Computed values

* C11H18EuI2N4O3 (space group P-1): r²SCAN+rVV10 atomic volume 11.3 Å3/atom
* Zr2Mn4Ga3C3 (space group C2/c): DFT (r2SCAN) atomic volume 12.7 Å3/atom
* K2MoBr5Cl (space group C2): r²SCAN+U+rVV10 atomic volume 30.1 Å3/atom
* ordered Mo0.5W0.5IrCo2 (space group Cm), SL with (m, n) = (2, 2): DFT (r2SCAN) atomic volume 12.7 Å3/atom
* MgYNi2Ga2 (space group C2/m): r²SCAN+rVV10 atomic volume 16.4 Å3/atom
* V6RuGa (space group Pm-3): DFT (r2SCAN) atomic volume 13.3 Å3/atom
* Bi6CrO12 (space group R-3): DFT (r2SCAN) atomic volume 14.7 Å3/atom
* YCu3S3 (space group P-31m): DFT (r2SCAN) atomic volume 17.4 Å3/atom
* Ba6ZrTe3Se5 (space group Fmm2): DFT (r2SCAN) atomic volume 39.7 Å3/atom
* WCo5 (space group P-62m): DFT (PBEsol) atomic volume 10.9 Å3/atom
* Cu9O2 (space group C2/m): SCAN atomic volume 11.5 Å3/atom
* HfSiCSn (space group R3m): DFT (r2SCAN) atomic volume 18.8 Å3/atom
* C2HgN2 (space group I-42d), at 1 GPa: r²SCAN+D3(BJ) atomic volume 18.6 Å3/atom [measured: C2HgN2 (I-42d) at ambient pressure: volume = 20.64 Å³/atom (diffraction)]
* Nb3ZrBi2P2 (space group P3m1): DFT (r2SCAN) atomic volume 20.2 Å3/atom
* InGaTe2 (space group I4/mcm): DFT (PBEsol) atomic volume 28.4 Å3/atom
* KF (space group Fm-3m): rev-vdW-DF2 atomic volume 19.0 Å3/atom [measured: volume = 19.11 Å³/atom (diffraction)]
* Ce2O2Te (space group P-3m1): hybrid DFT (HSE06) atomic volume 21.7 Å3/atom [measured: Ce2O2Te (I4/mmm): volume = 21.57 Å³/atom (diffraction)]
* Hf5TiRh8In2 (space group P2/m), -1.2% biaxial strain in the (100) plane: DFT (r2SCAN) atomic volume 16.6 Å3/atom
* CsPbCl3 (space group R-3c): PET-MAD-S 1.6 (machine-learned potential) atomic volume 35.8 Å3/atom [measured: CsPbCl3 (Pm-3m): volume = 35.22 Å³/atom (diffraction)]
* BiHg4S2Cl5 (space group P21): r²SCAN+rVV10 atomic volume 28.1 Å3/atom
* SrMgZnAl2 (space group Imm2): DFT (r2SCAN) atomic volume 22.8 Å3/atom
* Hg4InGa7O16 (space group Pmc21): r²SCAN+rVV10 atomic volume 12.0 Å3/atom
* 1T-VSe2 (space group P-3m1): BEEF-vdW atomic volume 22.2 Å3/atom
* PdPtAg2 (space group R3m): DFT (r2SCAN) atomic volume 16.0 Å3/atom